First-principles data

Ni4GaGe3 (space group Im-3m) by HSE06 hybrid DFT → formation enthalpy -0.18 eV atom⁻¹
Na2MnSiSe4 (space group P-4) by r2SCAN meta-GGA → unit-cell parameter a 6.670 Å, lattice constant c 9.525 Å, calculated density 3.487 g/cm3, mean NN distance 2.473 Å
FeNbO4 (space group I41md) by r2SCAN meta-GGA → atomic volume 11.1 Å³/atom [measured: FeNbO4 (P2/c): volume = 10.82 Å³/atom (diffraction)]
Sc4BiAs2 (space group Cmcm) by r2SCAN meta-GGA → As 4s orbital occupancy per atom 1.6, mean energy of the filled arsenic 4s states measured from the Fermi level -11.42 eV, As 4p orbital occupancy per atom 4.1, mean energy of the filled arsenic 4p states measured from the Fermi level -3.38 eV
FrEuSb (space group P4/nmm) by r2SCAN+rVV10 → shortest Eu–Sb distance 3.26 Å, shortest Fr–Sb distance 3.92 Å
Cs2Al2BiAsH2 (space group P3m1), superlattice, 2/2 stacking by HISS → calculated band gap E_g 0.83 eV
LaAuGe (space group P63/mmc) by r2SCAN meta-GGA → formation enthalpy -0.97 eV atom⁻¹
Hf2ZrNiSi4 (space group Pmm2) by PET-OMat-S (machine-learned potential) → atomic volume 16.5 Å³/atom
Hf6N (space group P-31m) by r2SCAN+rVV10 → shear modulus 80 GPa, E-modulus 200 GPa
IrZn2Ge (space group P63/mmc) by r2SCAN meta-GGA → shear modulus 57.0 GPa, E-modulus 152 GPa, Poisson's ratio 0.33, calculated density 10.7 g/cm3, inverse volume compressibility 150 GPa, A_U 0.96
C24H12B2N4S4 (space group P-1) by r2SCAN+rVV10 → boron electric field gradient (V_zz) 2.69 ×10²¹ V/m², EFG asymmetry (B) 0.83, abs(C_Q) for B 2.64 MHz, highest nuclear quadrupole resonance frequency of boron 1.46 MHz
LiCd2InTe4 (space group Pmn21), (010) surface by r2SCAN meta-GGA → surface formation energy 0.26 J m-2